Simulation summary

compound; space group; system; measured; functional; result
YHBrI; P63mc; at 3 GPa; -; r²SCAN+D3(BJ); theoretical lowest direct band-gap energy E_dir 3.692 eV
AlClS; P3m1; +1% uniaxial strain parallel to [11̄00]; -; TASK; theoretical lowest direct band-gap energy E_dir 5.594 eV
H₃Na₂Rb; Immm; -; -; HSE06; theoretical lowest direct band-gap energy E_dir 4.176 eV
AsMg₂Na₂Sb; P4mm; -; -; B1WC; theoretical lowest direct band-gap energy E_dir 1.547 eV
NaF2H; P63/mmc; -; -; QSGW; theoretical lowest direct band-gap energy E_dir 13.76 eV
F₈Li₂U; I4/mmm; -; -; HSE06; "theoretical lowest direct band-gap energy E_dir 4.745 eV; harmonic mean of the directional hole effective masses 2.882 m₀"
lead hafnate; P2₁/m; at the lattice parameters of PbTiO₃; unstrained PbHfO3 (perovskite, Pbam): band gap 3.4 eV (optical measurement); B1WC; theoretical lowest direct band-gap energy E_dir 3.347 eV
C₄H₉NO₄Se; Pc; -; -; rVV10; theoretical lowest direct band-gap energy E_dir 3.644 eV
LuN₂OTa; Ima2; at the lattice parameters of LaTaN₂O; -; HSE06; theoretical lowest direct band-gap energy E_dir 2.757 eV
S₂SeZn₃; P3m1; (112̄0) slab, 7.7 Å thick layer; -; r2SCAN; theoretical lowest direct band-gap energy E_dir 2.797 eV
CdMgSSe; R3m; -1.5% (0001) biaxial strain; -; DD-r²SCANH; theoretical lowest direct band-gap energy E_dir 2.701 eV
Pb3Cd2S5; I4/mmm; -; -; HSE06; theoretical lowest direct band-gap energy E_dir 1.212 eV